DFT results

Formula	Space group	System	Functional	Remark	Result	expt.
CrZnAl2	I-4m2	in the WZnAl2 lattice	LAK	-	average DOS within approximately ±0.2 eV of the Fermi level 0.358 states/eV per atom; average vF 7.379 10⁵ m/s; spin polarization near the Fermi level -28.25 %; maximum site-projected spin moment 3.014 μB	-
YbCuW2O8	P2/c	(011) surface, ending in half a plane of O over CuO	r²SCAN	-	sphere-integrated magnetic moment of the topmost ytterbium atoms 0.71 μB	-
Ag2MgTiS4	I-4	-	HSE	-	optical dielectric constant 5.87; refractive index n 2.42; birefringence 0.079; R (below Eg) 0.173; optical polarizability 26.8 Å³ per formula unit	-
C11H14Cl2F4N2OOs	P-1	-	r2SCAN+rVV10	-	mean Bader charge on nitrogen atoms -1.34 e; mean Bader charge on hydrogen atoms 0.22 e; mean Bader charge on osmium atoms 2.08 e; mean Bader charge on carbon atoms 0.23 e; mean Bader charge on oxygen atoms -1.24 e; mean Bader charge on chlorine atoms -0.56 e	-
P4/nmm LaOF (101)/Cmm2 V2MoO8 (010)	-	-	r2SCAN+rVV10	-	closest atomic contact across the interface 1.76 angstrom; interface dipole barrier -1.19 eV	-
Th2BC	Cmcm	-	r²SCAN	-	V/N 19.1 Å³ per atom	-
K3OI	Pm-3m	-	r2SCAN+rVV10	without LO-TO splitting	top zone-centre optical mode 234 1/cm	-
ordered Cs0.5K0.5CuI2	I222	-	HSE	-	theoretical Eg^dir 3.82 eV; theoretical electronic band gap Eg with SOC included 3.56 eV; theoretical direct band gap with SOC 3.69 eV	-
NiCr2Ti3(PO4)6	P1	-	r2SCAN+U	-	bulk modulus B 128 GPa	-
Ca3Ni2In5	P4/mbm	-	r²SCAN	-	heat of formation -0.45 eV atom⁻¹	-
La2ZrPt3Si4	P-4m2	-	r²SCAN	-	ε1 at 633 nm 2.9; imaginary dielectric function ε2(633 nm) 19	-
CaSn2S3	I4/mmm	-	r²SCAN	-	distance to the convex hull 75 meV per atom; cohesion energy 3.98 eV atom⁻¹; crystallographic density Dx 4.27 g/cm3; formation energy with SOC -1.062 eV atom⁻¹	-
Ba4RhAsI2	P2/m	-	r2SCAN+rVV10 shifted to the HSE06 gap	-	theoretical blueshift of the absorption onset from the bandgap 0.34 eV; threshold energy for direct absorption of 10 per micrometer 1.87 eV; direct contribution to the absorption coefficient at 589 nm 19 per μm; η_max of an ideal 0.5 μm thick solar cell (direct transitions only) 22.7 %	-
TbNiBC	P4/nmm	-	r²SCAN	-	bulk modulus B 170 GPa	-
FePd4PtP	P4/mmm	-	r²SCAN	-	resistivity–mean free path product along the worst axis 46.1 ×10⁻¹⁶ Ω m²	-
TaCoZn2	P4mm	-	r²SCAN	-	avg. Bader vol. (Ta) 15.5 Å³; avg. Bader vol. (Co) 13.1 Å³; avg. Bader vol. (Zn) 13.8 Å³	-
Mg2Al2S5	P-3m1	temperature: 300 K	r2SCAN+rVV10	-	median mean free path Λ of thermal energy carriers 30 nm; median speed of heat-carrying phonons 3.3 km s⁻¹; median heat-carrier lifetime 9.1 ps	-
Y3Pt2Au	Cmmm	-	r²SCAN	-	resistivity–mean free path product along the worst axis 11.6 ×10⁻¹⁶ Ω m²	-
ordered Hf0.25Ti0.75Pd3	P4/mmm	-	r²SCAN	-	optical reflectivity R at 450 nm 57 %; optical reflectivity R at 550 nm 66 %; optical reflectivity R at 633 nm 65 %; optical reflectivity R at 650 nm 64 %	-
BaPd2P2	P4/mmm	-	r²SCAN	-	crystallographic density Dx 6.54 g/cm3; cohesion energy 4.31 eV atom⁻¹; total density of states (TDOS) at EF 0.20 per eV per atom	-
Sr2BiPuO6	C2/m	-	r2SCAN+U	-	distance to the convex hull 59 meV per atom; crystallographic density Dx 7.55 g/cm3	-
InAlP2	P-4m2	Al vacancy, in the growth that favours it most	r2SCAN with HSE06 band edges	-	E_form (EF at midgap) 2.94 eV	-
SrMg4Pt	Pmma	-	r²SCAN	-	strontium electric field gradient (Vzz) 3.86 ×10²¹ V/m²; Sr-site field-gradient asymmetry parameter 0.85; modulus of the strontium nuclear quadrupole coupling e²Qq/h 28.5 MHz; max. NQR freq. (Sr) 4.46 MHz	-
Tb3O2(SeO3)2Cl	Pnma	-	HSE	4f levels left out	theoretical band gap Eg 5.62 eV	-
Tl2HgSnSe4	I-42m	119Sn Mössbauer spectrum	r2SCAN+rVV10	-	Sn Mössbauer shift δ (w.r.t. CaSnO3 or SnO2) 1.62 mm/s; Mössbauer quadrupole splitting of tin 0.11 mm/s; tin electric field gradient (Vzz) -1.27 ×10²¹ V/m²; Sn-site field-gradient asymmetry parameter 0.00	-
La2NiMnO6	P321	-	r2SCAN+U	-	theoretical band gap Eg 1.64 eV	La2NiMnO6 (P21/c): optical gap = 1.42 eV (assuming direct allowed transitions, at an unstated temperature, from a Tauc plot of absorption, on a polycrystal)
AgZnInSe3	Cm	holes in the valence band	HSE06 + SOC	-	peak τ-scaled power factor σS²/τ at 300 K 12 ×10¹⁰ W/(m K² s); peak τ-scaled power factor σS²/τ at 600 K 22 ×10¹⁰ W/(m K² s); peak τ-scaled power factor σS²/τ at 900 K 31 ×10¹⁰ W/(m K² s)	-
Zr3SiC (010) surface	Cmcm	a half layer of Si termination above 2 Zr	r²SCAN	-	surface relaxation Δz of the outer Si atoms (relative to the slab center, outward positive) -0.31 angstrom	-
Na2Sn2O5	C2/m	-	r²SCAN	-	⟨d⟩ from the Na site to its 4 NNs 2.339 angstrom	-
Pbca PdS2 (001)/Ibam Na3AgO2 (001)	-	-	r2SCAN+rVV10	-	interface separation energy 0.45 J m⁻²; closest atomic contact across the interface 2.81 angstrom; interface dipole barrier 2.27 eV	-
hexagonal antiperovskite Ba3BiN	-	-	MPB, on r2SCAN+rVV10 with the gap of HSE06	-	min. wavelength for anomalous dispersion (negative β2) in a waveguide 1083 nm	-
SrAl4	I4/mmm	-	r²SCAN	-	resistivity at 300 K with current parallel to a 16 uOhm cm; c-axis resistivity at 300 K 62 uOhm cm	-